First-principles data

monoclinic C12H8CdCl2N2 (space group C2/c)
functional: r2SCAN+rVV10
convex hull distance ΔE_hull: 185 meV atom⁻¹
cohesive energy Ec: 5.16 eV per atom
ρ: 2.07 g/cc

orthorhombic Co2 In5 La1 (space group Immm)
functional: r2SCAN meta-GGA
formation energy from the elements: -0.18 eV per atom

monoclinic Au1 P1 S2 (space group Pm)
functional: r2SCAN meta-GGA
remark: signs depend on the cell's orientation
frequency-doubling coefficient d13: 21.1 pm/V
frequency-doubling coefficient d11: -19.8 pm/V
frequency-doubling coefficient d32: 10.6 pm/V
frequency-doubling coefficient d12: 5.73 pm/V
frequency-doubling coefficient d31: 0.73 pm/V
frequency-doubling coefficient d33: -0.53 pm/V

triclinic Ga1 O5 V2 (space group P-1)
functional: r2SCAN+U
convex hull distance ΔE_hull: 1 meV atom⁻¹
ρ: 5.09 g/cc

monoclinic As3 Sb1 Si2 Zn2 (space group C2), O substituting for As (OAs), Wyckoff 4c, x = 0.25, y = 0.27, z = 0.74, in the chemical potential limit that most favors the defect
functional: r2SCAN with HSE06 band edges
formation energy with the Fermi level at midgap: 2.40 eV

orthorhombic Pd1 Sn4 (space group Ccce)
functional: GGA-PBEsol
resistivity of a square wire of width 8 nm at 300 K: 40.6 μΩ cm

monoclinic Br5 In1 Pb2 (space group P2_1/c)
functional: HSE06 hybrid DFT
theoretical band gap Eg: 3.08 eV

rhombohedral Pt3 Sr1 (space group R-3m), neutral vacancy on the Sr sublattice (VSr) (16-fold site), supercell size: 36 atoms
functional: optB88-vdW
density of states within about 0.4 eV of the Fermi energy: 0.598 states/eV per atom

orthorhombic strontium zinc oxide (SrZnO2) (space group Pnma), P = 8 GPa
functional: PET-OMat-S (machine-learned potential)
volume per atom: 13.0 Å3/atom
experimental value: SrZnO2 (Pnma) at ambient pressure: volume = 13.90 Å³/atom (diffraction)

orthorhombic Ge2 La7 Pt2 (space group Imm2)
functional: r2SCAN meta-GGA
worst-axis resistivity scaling figure of merit ρ0 × λ: 55.3 ×10⁻¹⁶ Ω m²
transport spin polarization: 44 %

trigonal Ba1 Ge1 La2 S2 (space group P-3m1), (01-12) face
functional: r2SCAN meta-GGA
surface energy: 0.53 J m-2

CsCl-type LaAg
functional: BEEF-vdW
formation energy from the elements: -0.27 eV per atom

rhombohedral Al1 Fe1 La2 O6 (space group R-3)
functional: r2SCAN+U
abs(CQ) for O: 1.59 MHz
highest NQR transition frequency for O: 0.459 MHz

tetragonal Cu1 Hf1 Sc2 (space group P4/mmm), (110) face, film thickness 8.9 Å
functional: GGA-PBEsol
work function Φ: 3.35 eV

rhombohedral Na1 Nd1 S2 (space group R-3m)
functional: r2SCAN meta-GGA
r.m.s. amplitude of thermal vibration of Na along the c-axis at T = 298 K: 0.128 Å
rms displacement of Na perpendicular to c at 298 K: 0.146 Å
r.m.s. amplitude of thermal vibration of Nd along the c-axis at T = 298 K: 0.106 Å
rms displacement of Nd perpendicular to c at 298 K: 0.081 Å
r.m.s. amplitude of thermal vibration of S along the c-axis at T = 298 K: 0.099 Å
rms displacement of S perpendicular to c at 298 K: 0.092 Å

Ti2Co2Cu (space group Immm)
functional: EAM (force field)
remark: without LO-TO splitting
top zone-centre optical mode: 348 cm⁻¹

tetragonal Cu2 O8 Sr5 (space group I4/mmm), Ca substituting for Sr (CaSr) (site 2 of 2), site fraction 1/15
functional: OFR2
remark: doubtful: it includes the strain energy of another functional's geometry
energy of substitution: -0.19 eV

CaAgAs (space group P-62m), electrons
functional: HSE06 + spin-orbit coupling
(PF/τ)_max (300 K): 1.9 ×10¹⁰ W/(m K² s)
(PF/τ)_max (600 K): 2.5 ×10¹⁰ W/(m K² s)
(PF/τ)_max (900 K): 6.8 ×10¹⁰ W/(m K² s)

monoclinic Co1 Ga1 Mn4 (space group C2/m)
functional: GGA-PBEsol
remark: doubtful
volume per atom: 11.1 Å3/atom

triclinic K1 Sb1 Se2 (space group P-1), r2SCAN+rVV10 optimized structure
functional: G₀W₀@r2SCAN
theoretical direct gap Eg^dir: 2.51 eV

tetragonal Cs1 Li2 Rb1 Se2 (space group P4mm)
functional: HSE06 hybrid DFT
theoretical band gap Eg: 3.22 eV

orthorhombic In3 Sr1 (space group Pmmn)
functional: r2SCAN meta-GGA
volume per atom: 29.3 Å3/atom

monoclinic Au2 Ba8 Pd1 (space group C2/m)
functional: r2SCAN meta-GGA
DOS at EF with SOC: 0.97 per eV per atom

tetragonal Fe4 Ge2 Na1 (space group P4_2/mnm)
functional: r2SCAN meta-GGA
formation energy from the elements: 0.06 eV per atom